Hf2GaN (R3m) | r²SCAN | modulus of rigidity: 112 GPa | modulus of elasticity in tension: 275 GPa | negative ratio of transverse to axial strain: 0.23 | mass density: 11.9 g cm⁻³ | bulk modulus −V(∂P/∂V): 168 GPa | elastic anisotropy index Aᵁ: 0.06
KHC5O4S2 (P21/c) | r2SCAN+rVV10 | volume: 15 A^3/atom
CoRhTeO6 (P-31c) | r2SCAN+U | formation energy per atom: -1.1 eV atom⁻¹
InS (R3m), vacancy on the In sublattice (VIn), Wyckoff 3a (0, 0, 0), at the chemical potential limit that most favors the defect | r2SCAN+rVV10 with HSE06 band edges (remark: further charges may be stable) | formation energy in the +1 charge state with the Fermi level at the valence band maximum: 3.13 eV | formation energy in the 0 charge state with the Fermi level at the valence band maximum: 3.07 eV | formation energy in the -1 charge state with the Fermi level at the valence band maximum: 3.14 eV | formation energy in the -2 charge state with the Fermi level at the valence band maximum: 5.10 eV | formation energy in the -3 charge state with the Fermi level at the valence band maximum: 6.80 eV
CaScPdPt (F-43m) | r²SCAN | reflectance at a wavelength of 450 nm: 50 % | reflectance at a wavelength of 550 nm: 55 % | reflectance at a wavelength of 633 nm: 60 % | reflectance at a wavelength of 650 nm: 61 %
Ga3VO7 (R3m) | HSE06 | calculated bandgap energy: 5.0 eV
YbIr2Ge2(112) surface (P4/nmm) | r²SCAN | work function Φ: 4.3 eV
PtS2Cl2 (C2/m) | rev-vdW-DF2 (remark: doubtful) | harmonic average of the effective mass of holes over crystal directions: 0.880 m_e
Cs2RbRuF6 (I4/m) | PET-OMat-S (machine-learned potential) | bulk modulus K: 33 GPa
Ag7Zn2Al2 (Imm2) | r²SCAN | free-carrier plasma energy without interband screening: 6.93 eV | lowest bare plasma energy over all polarisations: 6.35 eV | plasmonic FOM (−Re ε/Im ε) at 633 nm: 1.2 | solar energy absorption of an opaque layer: 24 % | VLT (10 nm film): 29 % | spectral width of the hyperbolic regime: 0.00 eV
double-layer Cu2WS4 | r2SCAN+rVV10 | normal stiffness: 53.9 GPa/nm | tangential stiffness: 24.4 GPa/nm | vertical gap between the layers' outermost atomic centres: 2.50 angstrom
CaH4As2O8 (P-1) | r2SCAN+rVV10 | modulus of rigidity: 27 GPa | modulus of elasticity in tension: 67 GPa
Ti4InN2S (P-6m2), (11-20) plane strained biaxially by -2.4% | r²SCAN | strain perpendicular to the (11-20) plane: 1.700 %
Li2CuF6 (Pnnm) | r²SCAN | volume: 11 A^3/atom
LaRuZn (P-62m) | optB86b-vdW | electronic density of states near the Fermi level (within about 0.2 eV): 0.599 states/eV per atom
Li3TiV4O8 (C2/m) | r2SCAN+U | energy above the ground-state hull: 8 meV atom⁻¹ | mass density: 4.49 g cm⁻³
CdAl4As4Se (R3m) | r²SCAN | bulk modulus K: 70 GPa
AgC2N3 (Cmcm) | r2SCAN+D3(BJ) | volume: 13 A^3/atom [observed: AgC2N3 (Pnma): volume = 14.53 Å³/atom (diffraction)]
C2F4S2 (P21/c) | G0W0+BSE | lowest direct exciton binding energy: 2.646 eV | E_opt (first bright exciton): 4.976 eV | refractive index at 589 nm including excitonic effects: 1.690
AgIr2O5 (P2/m) | r²SCAN | volume: 11 A^3/atom
Ba2GaGeN (P21/m) | r2SCAN+rVV10 | germanium 4s occupation number per atom: 1.5 | band center ε_4s − E_VBM of occupied Ge states: -7.72 eV | germanium 4p occupation number per atom: 3.5 | band center ε_4p − E_VBM of occupied Ge states: -1.42 eV | nitrogen 2p occupation number per atom: 4.5 | band center ε_2p − E_VBM of occupied N states: -2.16 eV
Ca (111)/Al-terminated Nb2AlC (0001) (211 MAX structure) | r2SCAN+rVV10 | ideal work of separation (W_sep): 1.83 J/m^2 | effective work of adhesion min(W_sep, 2γ_metal): 1.12 J/m^2 | equilibrium contact angle: 0 ° | film–substrate separation: 2.49 angstrom
Ni8Sn2Sb (Immm) | r²SCAN | Vzz(Sn): -8.75 ×10²¹ V/m² | tin electric field gradient (EFG) asymmetry parameter: 0.15 | Vzz(Sb): -5.87 ×10²¹ V/m² | antimony electric field gradient (EFG) asymmetry parameter: 0.35 | unsigned quadrupole coupling constant (QCC) of Sb: 77.1 MHz | highest Sb NQR frequency: 22.6 MHz
Bi2TeSeI2 (Pm) | r2SCAN+rVV10 | average Bader charge of Bi: 1.02 e | average Bader charge of Te: -0.43 e | average Bader charge of Se: -0.70 e | average Bader charge of I: -0.46 e